YRhP (space group P6₃/mmc); r2SCAN; ρ: 6.65 g/cm3; DOS at the Fermi level: 0.58 per eV per atom
YNi₁₂ (space group I4/mmm); r2SCAN; ρ: 8.56 g/cm3; energy above the lowest-energy combination of other phases: 46 meV per atom; E_coh per atom: 4.70 eV per atom; DOS at the Fermi level: 1.47 per eV per atom
double perovskite Cs₂NaBiF₆; r2SCAN; ρ: 5.30 g/cm3; energy above the lowest-energy combination of other phases: -17 meV per atom; E_coh per atom: 3.85 eV per atom
SrAl₄ (space group I4/mmm); r2SCAN; ρ: 2.934 g/cm3; mean nearest-neighbour (NN) spacing: 2.798 Å; a: 4.440 Å; unit-cell parameter c: 11.23 Å; average first-shell bond length around the Al site: 2.672 Å [measured: density = 2.948 g/cm³ (X-ray density), a = 4.489, c = 11.276 Å (single crystal, 293 K, single-crystal X-ray diffraction)]
Ba7Sr (space group Cmmm); r2SCAN; ρ: 3.41 g/cm3; E_coh per atom: 2.00 eV per atom
Na2CdSe2 (space group Ibam); PBEsol; ρ: 4.07 g/cm3
NaSrP (space group P6₃/mmc); LAK; ρ: 3.11 g/cm3; energy above the lowest-energy combination of other phases: 77 meV per atom
Sc₃Cd₃CN (space group P3m1); r2SCAN+rVV10; ρ: 6.03 g/cm3; energy above the lowest-energy combination of other phases: 12 meV per atom; E_coh per atom: 4.48 eV per atom; DOS at the Fermi level: 0.48 per eV per atom
RuNF₂ (space group C222₁); r2SCAN; ρ: 5.41 g/cm3; E_coh per atom: 4.28 eV per atom
NiSnWO₆ (space group P312); r2SCAN+U; ρ: 7.40 g/cm3; energy above the lowest-energy combination of other phases: 191 meV per atom
RbAg₂As (space group I4₁/amd); r2SCAN; ρ: 4.73 g/cm3; energy above the lowest-energy combination of other phases: 132 meV per atom; E_coh per atom: 2.52 eV per atom
ordered Na₂.₅Li₀.₅Sb (space group P6̄m2); r2SCAN; ρ: 2.76 g/cm3; energy above the lowest-energy combination of other phases: 13 meV per atom; E_coh per atom: 2.10 eV per atom
Na₅InS₄ (space group I4̄2d); r2SCAN; ρ: 2.22 g/cm3; energy above the lowest-energy combination of other phases: 161 meV per atom; E_coh per atom: 3.03 eV per atom
KCrF3 (space group C2/m); r2SCAN; ρ: 3.40 g/cm3; energy above the lowest-energy combination of other phases: 66 meV per atom; E_coh per atom: 4.27 eV per atom
TlLuS₂ (space group R3m); r2SCAN+rVV10; ρ: 7.47 g/cm3; energy above the lowest-energy combination of other phases: 16 meV per atom; E_coh per atom: 4.95 eV per atom
Mg3GaBN4 (space group P2/m); PBE; ρ: 3.12 g/cm3; energy above the lowest-energy combination of other phases: 15 meV per atom; E_coh per atom: 4.60 eV per atom